Calculations on the Er-Ni-Sn compound Er₂Ni₂Sn in P4/mbm, tetragonal with DFT-PBEsol yield a V/N of 19 Å³ per atom. Calculations on TiBr₂Cl in Amm2, orthorhombic with r2SCAN+U+rVV10 yield a V/N of 28 Å³ per atom. Calculations on the Co-In compound CoIn₂ in I4/mcm, tetragonal with MACE-MPA-0 (machine-learned potential) yield a V/N of 19 Å³ per atom. Experiment gives CoIn2 (Fddd) a volume of 18.46 Å³/atom (diffraction). With DFT-PBEsol, we obtain for the Sc-Zn-Ga compound Sc₂Zn₅Ga in Amm2, orthorhombic a V/N of 16 Å³ per atom. Calculations on Zr3Ti3GeSi2 in P-62m with DFT-PBEsol yield a V/N of 17 Å³ per atom. With DFT (r2SCAN), we obtain for the La-Au-Bi compound LaAu₉Bi₂ in R3̄m, rhombohedral a V/N of 21 Å³ per atom. With DFT (r2SCAN), we obtain for lithium cobalt chromium sulfide (Li₂CoCrS₄) in C2/m, monoclinic a V/N of 15 Å³ per atom. Calculations on the Pd-Pt-Al compound Pd₅Pt₅Al₂ in C2/m, monoclinic with DFT (r2SCAN) yield a V/N of 15 Å³ per atom. Calculations on the Mg-Y-Sn compound Mg₃Y₄Sn in R3̄m, rhombohedral (-2.4% axial strain in the [112̄0] direction) with PET-OMAD-S (machine-learned potential) yield a V/N of 26 Å³ per atom. Calculations on magnesium zinc indium fluoride (MgZnIn₂F₆) in Fm3̄m, cubic with DFT (r2SCAN) yield a V/N of 14 Å³ per atom. Calculations on Ta₂CSi in Pmn2₁, orthorhombic with DFT-PBEsol yield a V/N of 14 Å³ per atom. Calculations on SiH₂Br₆ in C2/c, monoclinic with r2SCAN+rVV10 yield a V/N of 28 Å³ per atom. Calculations on vanadium chromium germanide (V₅Cr₅Ge₆) in Cm, monoclinic with DFT (r2SCAN) yield a V/N of 14 Å³ per atom. With rev-vdW-DF2, we obtain for K₂CeP₂O₈ in I4₁/amd, tetragonal a V/N of 16 Å³ per atom. In experiments on it, the volume is 15.86 Å³/atom (diffraction). With r2SCAN+U, we obtain for FeSrO₂Br in C2/m, monoclinic a V/N of 19 Å³ per atom. With DFT (r2SCAN), we obtain for hafnium iridium silicide (Hf₂IrSi₂) in P4/mbm, tetragonal a V/N of 16 Å³ per atom.